1. LaVSn intermetallic [P4/nmm, #129], 119Sn Mössbauer parameters: r2SCAN Sn Mössbauer isomer shift with respect to CaSnO3 or SnO2 1.73 mm/s, tin quadrupole splitting Δ -0.17 mm/s, main component Vzz of the EFG tensor at Sn 2.08 ×10²¹ V/m², asymmetry parameter of the electric field gradient at Sn 0.00
2. Cu2CdSiTe2S2 [Fmm2, #42], In atom occupying a Cd lattice site, in the growth that favours it most: r2SCAN with HSE06 band edges ΔHf (EF = E_VBM + Eg/2) 0.67 eV
3. Fe2(SeO4)3 [R-3, #148]: r2SCAN+U upper limit of the phonon spectrum 986 cm-1, highest zone-centre LO frequency 982 cm-1, ⟨ωph⟩ 403 cm-1, θD (from mean phonon frequency) 773 K, max. phononic bandgap width 337 cm-1, zero-point vibrational energy 75.0 meV atom⁻¹
4. Co2P2O7 [P-1]: r2SCAN+U bulk-to-shear modulus ratio 2.45, longitudinal sound velocity vL 7.31 km s⁻¹, shear-wave speed cs 3.76 km s⁻¹, average sound velocity 4.21 km s⁻¹, Debye temp. 567 K, minimal lattice thermal conductivity (k_min) 1.7 W m-1 K-1
5. Pb3GeO5 [P21, #4]: r2SCAN main component Vzz of the EFG tensor at Ge -3.24 ×10²¹ V/m², asymmetry parameter of the electric field gradient at Ge 0.95, size of the Ge NMR quadrupolar coupling CQ 15.4 MHz, Ge NQR frequency ν_NQR (highest line) 2.36 MHz
6. amorphous zirconium bismuth titanium oxide (Zr0.5Bi0.3Ti0.2O1.85): r2SCAN+rVV10 (remark: a learned potential made the glass) ⟨Z*⟩ of Bi 4.24 e, ⟨Z*⟩ of O -2.60 e, ⟨Z*⟩ of Ti 4.60 e, ⟨Z*⟩ of Zr 5.26 e
7. α-cristobalite SiO2 [P41212], (001) surface, 8.8 Å film: SCAN E_vac − E_VBM 8.38 eV; vs experiment: SiO2 (amorphous): surface ionisation energy = 9.4 eV
8. RbYMgTe3 (rubidium yttrium magnesium telluride) [Cmcm, #63]: r2SCAN+rVV10 hull distance 9 meV atom⁻¹, crystal binding energy relative to isolated atoms 3.86 eV/atom, crystallographic density Dx 4.56 g cm⁻³, formation energy with SOC -1.432 eV/atom
9. Ti5Nb2Mo2 intermetallic [C2/m, #12]: r2SCAN elastic shear modulus 45.6 GPa, E 124 GPa, Poisson's ratio ν 0.36, crystallographic density Dx 6.77 g cm⁻³, bulk modulus 145 GPa, AU 1.2
10. pavonite (AgBi3S5): r2SCAN single-crystal elastic constant C44 6.9 GPa, single-crystal elastic constant C55 22.1 GPa, single-crystal elastic constant C66 23.6 GPa, single-crystal elastic constant C15 7.0 GPa, single-crystal elastic constant C25 4.7 GPa, single-crystal elastic constant C35 14.9 GPa
11. Lu2AsBi [R-3m, #166]: HISS minimum optical phonon frequency ω_min at the Γ point (imaginary modes negative) 84.83 cm-1
12. Sr5Ca3CoFe7O24 [Cm, #8]: HSE06 calculated VBM–CBM gap 0.00 eV
13. Ba(IO3)2·H2O [C2/c, #15]: HSE06 volume 15.4 Å3/atom; vs experiment: volume = 14.91 Å³/atom (diffraction)
14. LaYMg2 intermetallic [P4/mmm, #123]: r2SCAN total magnetic moment per atom 0.00 μ_B/atom
15. Li2HgSiS2Se2 [Fmm2, #42]: PBEsol volume 21.9 Å3/atom
16. TiSi2C3 [P3m1, #156], neutral H interstitial, 54-atom cell, from the pure elements: LDA (remark: doubtful: it includes the strain energy of another functional's geometry) E_form 0.33 eV
17. RbNaTeI6 [P312, #149]: r2SCAN crystallographic density Dx 3.800 g cm⁻³, mean NN distance 3.072 angstrom, a-axis lattice constant 7.985 angstrom, mean bond length between the I site and its 2 nearest neighbours 3.076 angstrom
18. Ba2ScInO6 (barium scandium indium oxide) [Fm-3m, #225]: r2SCAN DOS(EF) 0.60 per eV per atom
19. Ga2TeSe2 [I41md, #109]: r2SCAN+rVV10 linear pressure coefficient of Eg -73.8 meV/GPa, calculated band gap volume deformation potential 2.05 eV, calculated volume deformation potential of the minimum direct band gap 0.63 eV, bulk modulus 27.8 GPa
20. GaGeTe/GeSe bilayer: r2SCAN+rVV10 binding energy per unit area 17.29 meV/Å², d_int 3.516 angstrom
21. Pd5Au2 intermetallic [C2/c, #15]: r2SCAN total magnetic moment per atom 0.18 μ_B/atom
22. Mg2InSbO6 [R3, #146], (10-14)-oriented surface: r2SCAN (remark: may be polar) surface energy per unit area 1.67 J/m²
23. NbV3O8 (niobium vanadium oxide) [Cm, #8]: r2SCAN+U electron effective mass in a direction tilted 26 degrees from the c axis 9.1 mₑ, electron effective mass at 26° from the normal to the bc plane 18 mₑ
24. Na3In3RhO8 (sodium indium rhodium oxide) [R-3m, #166]: r2SCAN 300 K effective density of valence-band states NV 1.2e+21 cm⁻³, splitting between the top valence band and the next same-spin band 0.00 eV, energy spacing ΔE between the α- and β-spin valence-band tops 0.22 eV
25. ZnMnCr4Se8 (zinc manganese chromium selenide) [F-43m, #216], at 600 K: r2SCAN 3rd-order/2nd-order force ratio in percent for thermal displacements with classical statistics 24, 100 × τ_4ph⁻¹/τ_total⁻¹ for heat-carrying modes 9, coherences' conductivity κC as a percentage of total lattice thermal conductivity 5
26. Ta2O3(SO3)2 [P21/c, #14]: r2SCAN bulk-to-shear modulus ratio 1.88, longitudinal sound velocity vL 4.90 km s⁻¹, shear-wave speed cs 2.73 km s⁻¹, average sound velocity 3.04 km s⁻¹, Debye temp. 376 K, minimal lattice thermal conductivity (k_min) 0.99 W m-1 K-1
27. TlI(001) (Cmcm)/BeTe(110) (F-43m) stack: r2SCAN+rVV10 work of separation W_sep 0.375 J/m², shortest interatomic distance across the interface 2.48 angstrom, dipole-induced potential shift at the interface -1.06 eV
28. Pd6AgBi [P4/mmm]: r2SCAN volume 16.3 Å3/atom
29. Ti2Si (titanium silicide) [I4/mcm, #140]: r2SCAN crystallographic density Dx 4.44 g cm⁻³, energy above the lowest-energy combination of other phases -1 meV atom⁻¹, crystal binding energy relative to isolated atoms 5.39 eV/atom, total DOS at the Fermi energy 0.43 per eV per atom
30. Ca4AsSeSCl [I-4m2, #119], -1% uniaxial strain along [100]: r2SCAN calculated minimum direct energy gap 1.765 eV
31. metavariscite AlPO4·2H2O: r2SCAN mean phonon frequency ⟨ω⟩ for Al atoms 414 cm-1, mean phonon frequency ⟨ω⟩ for H atoms 1675 cm-1, mean phonon frequency ⟨ω⟩ for P atoms 658 cm-1, mean phonon frequency ⟨ω⟩ for O atoms 515 cm-1
32. Na2AgSbI6 [R3]: r2SCAN+rVV10 ⟨V_Bader⟩(Na) 10.1 Å³, ⟨V_Bader⟩(Ag) 21.0 Å³, ⟨V_Bader⟩(Sb) 23.5 Å³, ⟨V_Bader⟩(I) 49.0 Å³